ReAlSi [Ibam] | r2SCAN+rVV10, averaged at 300 K | avg. m_h* 0.33 m0
LaGaTe3 [P3m1], free-standing 2D crystal, 1L nanosheet | PBE+D3(BJ) | cleaving energy 0.5 J/m2
CsRbI8 [Pc] | AM05 (remark: doubtful: it includes the strain energy of another functional's geometry) | formation energy -0.8 eV per atom
CaPtGa [Pnma], +2% uniaxial strain along [100], other dimensions held | PBEsol | density of states N(E) averaged over approximately E_F ± 0.4 eV 0.542 states/eV per atom | strain energy 2.960 meV per atom | uniaxial stress (tension positive) 2.236 GPa
K4Br3F [Pm-3m] | LDA | mean atomic volume 30 Å³ per atom
SrCa2Sb2 [P-3m1] | r2SCAN | ion-clamped dielectric constant 7.04
TmNi4B4 [P42/nmc] | PBE | mean atomic volume 10 Å³ per atom
Hf [Fm-3m] | r2SCAN | mean atomic volume 22 Å³ per atom; vs observed: Hf (P63/mmc): volume = 22.35 Å³/atom (diffraction)
NbSeCl [R3m] | vdW-DF-cx | calculated density 5.58 g cm⁻³
Rb2HfI6 [P21/c] | r2SCAN+rVV10 | conduction-band density of states effective mass 4.58 m0 | lightest principal electron mass 1.22 m0 | m*_e along the heaviest axis 2.19 m0 | CB to CB+1 separation ΔE at the CBM k-point 0.04 eV | hole density-of-states effective mass 5.52 m0 | smallest principal effective mass of holes 1.22 m0
CeRu6B3 [P-6] | r2SCAN (remark: the magnetic order is undecided) | max. atomic moment 0.12 Bohr magnetons | μ_0M 0.05 T | spin polarization ratio at the Fermi energy (absolute value) 1 % | FM stabilisation energy against the most favourable competing order 0.0 meV per magnetic atom
La4Co3O10 [I4/mmm] | r2SCAN+U | calculated density 7.13 g cm⁻³ | energy relative to the most stable decomposition products 23 meV per atom | DOS at E_F 0.06 per eV per atom